Experimental results

Q: What volume of the conventional unit cell has been measured for RbB3H12N2 (P21/c, 72 atoms per cell, 298 K, diffraction)?
A: 697 Å³.

Task: give the experimental result for Fe2SiO4 (Pnma, 28 atoms per cell, 293 K, diffraction).
Answer: volume of the conventional unit cell 307 Å³

Q: What volume of the conventional unit cell has been measured for BaTm2NiO5 (Immm, 18 atoms per cell, diffraction)?
A: 241 Å³.

Task: give the experimental result for Rb2NaMoF6 (Fm-3m, Z = 4, powder, X-ray diffraction).
Answer: volume of the conventional unit cell 643 Å³

Task: give the experimental result for Eu3Fe5O12 (garnet, Ia-3d, 160 atoms per cell).
Answer: volume of the conventional unit cell 1950 Å³

Q: What volume of the conventional unit cell has been measured for PbS (rock salt, Fm-3m, 8 atoms per cell)?
A: 211 Å³.

Q: What volume of the conventional unit cell has been measured for KGaH4 (Pnma, Z = 4, diffraction)?
A: 366 Å³.

Q: What volume of the conventional unit cell has been measured for Li3Hg (BiF3 type, Fm-3m, Z = 4)?
A: 287 Å³.

Task: give the experimental result for PdH (NaCl type, Fm-3m, 8 atoms per cell, approximate value).
Answer: volume of the conventional unit cell 69 Å³

Task: give the experimental result for K4ZnBi2 (C2221, 28 atoms per cell, 293 K, diffraction).
Answer: volume of the conventional unit cell 1140 Å³

Task: give the experimental result for HC5NF4 (Pnma, 44 atoms per cell, 100 K, diffraction).
Answer: volume of the conventional unit cell 522 Å³

Q: What volume of the conventional unit cell has been measured for Rb2NaMoF6 (cubic elpasolite, Fm-3m, Z = 4)?
A: 643 Å³.

Task: give the experimental result for C7H5ClN4 (P-1, Z = 2, 296 K, diffraction).
Answer: volume of the conventional unit cell 400 Å³

Task: give the experimental result for CsCl (CsCl structure, Pm-3m, 2 atoms per cell).
Answer: volume of the conventional unit cell 69 Å³

Task: give the experimental result for EuIBr (Pnma, Z = 4, 293 K, diffraction).
Answer: volume of the conventional unit cell 389 Å³

Task: give the experimental result for Ge (ST12 tetragonal (Ge-III), P43212, 12 atoms per cell, powder XRD).
Answer: volume of the conventional unit cell 246 Å³

Task: give the experimental result for Pd4S (tetragonal, Pd4Se type, P-421c, Z = 2).
Answer: volume of the conventional unit cell 146 Å³

Task: give the experimental result for Mg3Pt (P63/mmc, 8 atoms per cell, diffraction).
Answer: volume of the conventional unit cell 151 Å³

Task: give the experimental result for C3H3ON (P21/c, Z = 4, diffraction).
Answer: volume of the conventional unit cell 310 Å³

Q: What volume of the conventional unit cell has been measured for ZnCON5H3 (Pbcm, 44 atoms per cell, 293 K, diffraction)?
A: 438 Å³.

Task: give the experimental result for C8H12CuN18O6 (P-1, 45 atoms per cell, 100 K, diffraction).
Answer: volume of the conventional unit cell 443 Å³

Q: What volume of the conventional unit cell has been measured for Fe23B6 (cubic, Fm-3m, 116 atoms per cell)?
A: 1220 Å³.

Task: give the experimental result for C (hexagonal graphite, P63/mmc, 4 atoms per cell, 293 K, average of several determinations, X-ray diffraction).
Answer: volume of the conventional unit cell 35 Å³

Q: What volume of the conventional unit cell has been measured for Pr2TeO2 (I4/mmm, Z = 2, powder X-ray diffraction)?
A: 211 Å³.

Q: What volume of the conventional unit cell has been measured for Tm5Ir4Si10 (Sc5Co4Si10 type, P4/mbm, Z = 2)?
A: 658 Å³.

Q: What volume of the conventional unit cell has been measured for Ba3LaRu2O9 (P63/mmc, 30 atoms per cell, powder, 1.5 K, neutron Rietveld)?
A: 460 Å³.

Task: give the experimental result for Mg2Pt (I4/mcm, Z = 4, cell quoted from ICSD entry 245120).
Answer: volume of the conventional unit cell 226 Å³

Q: What volume of the conventional unit cell has been measured for PdHg (AuCu type, P4/mmm, Z = 1)?
A: 34 Å³.

Q: What volume of the conventional unit cell has been measured for K2Sr(SO4)2 (R-3m, hexagonal axes, 39 atoms per cell, powder X-ray diffraction)?
A: 539 Å³.

Q: What volume of the conventional unit cell has been measured for Pt2Si (α, ZrH2 type, I4/mmm, Z = 2, at 34 at.% Si)?
A: 91 Å³.

Q: What volume of the conventional unit cell has been measured for EuFe4P12 (filled skutterudite, Im-3, 34 atoms per cell)?
A: 476 Å³.

Task: give the experimental result for UPdSe3 (Pnma, Z = 4, diffraction).
Answer: volume of the conventional unit cell 444 Å³